Computed values

DFT-r2SCAN gives MnAs$_4$ (C2/m) a heat of formation of -0.10 eV/atom.
DFT-r2SCAN predicts that Hf$_2$KN$_3$ (P$\bar{3}$m1) has a heat of formation of -1.70 eV/atom.
MACE-MPA-0 (machine-learned potential) predicts that Au$_4$Sc (I4/m) has a heat of formation of -0.52 eV/atom. In experiments on Au4Sc (I4/m), the formation enthalpy is -286.5 kJ/mol (high-temperature direct synthesis calorimetry).
DFT-r2SCAN gives CdLiKS$_2$ (P3m1) a heat of formation of -1.23 eV/atom.